1. GaAlP2S8 (P222): hybrid DFT (HSE06) computed VBM–CBM gap 3.73 eV
2. CsLuZnO3 (Cmcm): G0W0 with spin-orbit coupling computed VBM–CBM gap 4.90 eV
3. CaBi3O4Te2 (C2), treated as non-magnetic: DFT (r2SCAN) theoretical density 7.84 g/cm^3, cohesive energy 3.84 eV per atom, electronic density of states at the Fermi level N(EF) 0.153 per eV per atom
4. Ga2AlP3 (I-4m2): DFT-PBEsol ΔHf -0.46 eV per atom
5. 2H-MoTe2 (P6_3/mmc): hybrid DFT (HSE06) computed VBM–CBM gap 1.19 eV; vs observed: band gap = 0.88 eV (2H, 300 K, infrared measurement at ambient conditions)
6. K3NaFeCl6 (P-1): r²SCAN+U+rVV10 (remark: the magnetic order is undecided) site magnetic moment (max.) 3.62 μ_B, spontaneous magnetization 0.00 T, ferromagnetic stabilization energy relative to the lowest competing magnetic order 0.0 meV per magnetic atom
7. pyrite-type PtBi2 (Pa-3): DFT-PBEsol polycrystalline longitudinal sound velocity 3.181 km s⁻¹, polycrystalline shear wave velocity 1.499 km s⁻¹, Debye temperature derived from elastic moduli 171.0 K; vs observed: Debye temperature = 199 K (cubic beta phase, single crystal, calorimetric, relaxation calorimetry)
8. MoO3 (P2_1/c): the RPA on formation and cohesion (on PBEsol's orbitals) random-phase-approximation (RPA) formation energy -1.85 eV per atom, cohesive energy E_coh from ACFDT-RPA 5.25 eV per atom; vs observed: MoO3 (Pnma): formation enthalpy = -745.3 kJ/mol, or -1.931 eV/atom (298 K, Kubaschewski thermochemical tables); MoO3 (orthorhombic, Pnma): cohesive energy = 2136 kJ/mol (atomization energy at 0 K)
9. Cs2CuAlCl6 (I-42m): DFT-PBE ΔHf -1.59 eV per atom
10. TeCl6 (R-3): r²SCAN+D4 ΔHf -0.58 eV per atom
11. Li3NbS4 (I-43m): DFT-PBE volume per atom 19.4 Å³/atom
12. Rb2MoF5 (P4/mmm): DFT (r2SCAN) total magnetic moment per atom 0.00 μB/atom
13. NiCuGa (P3m1): DFT (LDA) ΔHf -0.04 eV per atom
14. TbPtSi (P63/mmc): DFT-PBE (remark: 4f moments left out) total magnetic moment per atom 0.00 μB/atom
15. BaMn2AcO6 (Fm-3m): r²SCAN+U theoretical density 7.72 g/cm^3, energy above the lowest-energy combination of other phases 16 meV per atom, electronic density of states at the Fermi level N(EF) 0.09 per eV per atom
16. SiC: 4H-SiC with 2 N and 1 Si added, structure 80bd8b: PBEsol net change in energy since the start 0.49 eV